- orthorhombic Ca2Pd2Zn in Immm: phonons alone in PBEsol, at 300 K electron mean free path at 300 K 17.4 nm
- TaRe in Pm-3m: PBE calculated density 18.58 g/cm³, cohesive energy (E_coh) 8.40 eV atom⁻¹, N(EF) 0.24 per eV per atom
- rhombohedral Ca2N in R-3m: PBEsol density of states within about 0.2 eV of the Fermi energy 0.299 states/eV per atom, average vF 4.594 10⁵ m/s, directionally averaged bare plasma frequency 2.688 eV, basal-plane Drude plasma energy ħω_p 3.222 eV, c-axis Drude plasma frequency 0.954 eV, mean ρ0 × λ over crystal directions 31.50 10⁻¹⁶ Ω m²; vs lab value: plasma energy = 2.78 eV (Drude-Lorentz fit to reflectivity)
- delafossite CoO2Pt: PBEsol ΔEf -0.9 eV atom⁻¹
- hexagonal BGe3N3O3 in P63/m: r²SCAN mean atomic volume 12 Å^3/atom
- rhombohedral O3PbZr in R3m: HSE06 calculated minimum direct band gap 4.09 eV
- La2CuAl in P4/mmm: vdW-DF-cx density of states within about 0.2 eV of the Fermi energy 0.882 states/eV per atom, average vF 3.253 10⁵ m/s
- wurtzite TeZn(10-10) surface, 14.8 Å film: PBEsol VBM depth below vacuum 5.1 eV; vs lab value: TeZn (F-43m): surface ionisation energy = 5.79 eV
- tetragonal ClF2K in P4/mmm: r²SCAN+rVV10 calculated density 2.45 g/cm³, energy relative to the most stable decomposition products 25 meV/atom, cohesive energy (E_coh) 2.83 eV atom⁻¹
- rhombohedral N5Na3Nb2Sn in R3m: r²SCAN calculated bandgap energy 0.7 eV
- hexagonal B2Ta: revTPSS density of states within about 0.4 eV of the Fermi energy 0.319 states/eV per atom
- orthorhombic BFO in Pca21: HSE06 calculated bandgap energy 11.2 eV
- orthorhombic Li5Pb4Tl2 in Immm: r²SCAN+rVV10 ΔEf -0.2 eV atom⁻¹
- tetragonal YC2 in I4/mmm, at 3 GPa: r²SCAN ab-plane ρ × λ 12.17 10⁻¹⁶ Ω m², c-axis resistivity–mean free path product 7.938 10⁻¹⁶ Ω m²
- tetragonal NiPd2Zr in P4/mmm: PBEsol magnetic moment 0.0 μ_B/atom
- wurtzite CdS in P63mc: r²SCAN0 calculated minimum direct band gap 3.265 eV; vs lab value: band gap = 2.42 eV (wurtzite, at Γ)